| Crystal | Space group | Case | Method | Result |
|---|---|---|---|---|
| Hg3Zn3S4Se2 | P3m1 | +1.5% axial strain along [11-20] at fixed cross-section | r2SCAN meta-GGA | ΔE vs. the undeformed cell 1.238 meV/atom; tension-positive uniaxial stress 1.201 GPa |
| Nb2GaAl3 | R-3m | at 6 GPa | MACE-MPA-0 (machine-learned potential) | softest optical mode frequency at q = 0 (negative if unstable) 77.98 cm^-1 |
| Y2NiSi3 (yttrium nickel silicide) | Fmmm | - | r2SCAN meta-GGA | CIE 1976 lightness 73; color coordinate a* 4; CIE b* 3; CIELAB chroma C* 5 |
| Cs2CaAt2I2 | I4/mmm | - | PBEsol ΔSCF, scaled to measurement | estimated lowest 4f→5d absorption energy of Ce³⁺ 3.23 eV |
| AgMnO4 (silver(I) permanganate) | P2_1/c | holes | HSE06 with spin–orbit coupling | maximum S²σ/τ at room temperature 11 ×10¹⁰ W/(m K² s); maximum S²σ/τ at 600 K 19 ×10¹⁰ W/(m K² s); maximum S²σ/τ at 900 K 22 ×10¹⁰ W/(m K² s) |
| La2Si4CN6 | Pnma | - | r2SCAN meta-GGA | splitting of the top two valence bands 0.02 eV |
| Ni7Ag intermetallic | Fmm2 | - | DFT (PBEsol) | total magnetic moment per atom 0.49 μB per atom |
| YPdAgAu | F-43m | - | r2SCAN meta-GGA | mean Y Bader volume 14.1 Å^3; mean Pd Bader volume 21.1 Å^3; mean Ag Bader volume 18.6 Å^3; mean Au Bader volume 23.7 Å^3 |